Zn₂TlRb₃F₈ (P3̄m1) was studied in DFT (r2SCAN), where its volume equals 20.1 Å³ per atom.
Within DFT (r2SCAN), Ti₂Ga₂O₇ (P2₁/c) is found to have a volume of 12.5 Å³ per atom.
Within DFT (r2SCAN), Ag₄Pt₂Pd (R3̄m) is found to have a volume of 16.6 Å³ per atom.
Within r2SCAN-L, fluorite CdF₂ (Fm3̄m) is found to have a volume of 13.2 Å³ per atom. Experiment gives CdF2 (Fm-3m) a volume of 13.03 Å³/atom (diffraction).
K4CdCl6 (R-3c) (-1.5% biaxial strain in the (0001) plane) was studied in MACE-MPA-0 (machine-learned potential), where its volume equals 29.8 Å³ per atom. Experimentally, unstrained K4CdCl6 (R-3c) has a volume of 28.19 Å³/atom (diffraction).
Tl₂H₂I₃Br (Fmm2) was studied in MS1, where its volume equals 34.6 Å³ per atom.
TiSb₂P₂ (Amm2) was studied in hybrid DFT (HSE06), where its volume equals 21.1 Å³ per atom.
Fe₉Hf₂Sc (R3̄m) was studied in MACE-MPA-0 (machine-learned potential), where its volume equals 13.9 Å³ per atom.
Sn₂InNi₂ (P3m1) was studied in DFT-PBEsol, where its volume equals 17.8 Å³ per atom.
Within BLYP, Pr3Ga3Ge2O10S3 (P-62c) is found to have a volume of 16.7 Å³ per atom.
La6AgAu5 (Immm) was studied in DFT (r2SCAN), where its volume equals 27.0 Å³ per atom.
Ni₃Fe₃Sb₂As (P6̄) was studied in DFT-PBEsol (remark: not the ground state), where its volume equals 13.9 Å³ per atom.
alpha-ZrSi was studied in r2SCAN+D3, where its volume equals 17.4 Å³ per atom. In the lab, it shows a volume of 17.41 Å³/atom (diffraction).
M-TaYO₄ (C2/c) (P = 4.5 GPa) was studied in r2SCAN+SOC, where its volume equals 11.9 Å³ per atom. Experiment gives TaYO4 (P2/c) at ambient pressure a volume of 12.21 Å³/atom (diffraction).
Within mBEEF, In₇Pd₃ (Im3̄m) is found to have a volume of 21.2 Å³ per atom.
Zn₇Ti (Fm3̄m) was studied in DFT (r2SCAN), where its volume equals 14.6 Å³ per atom.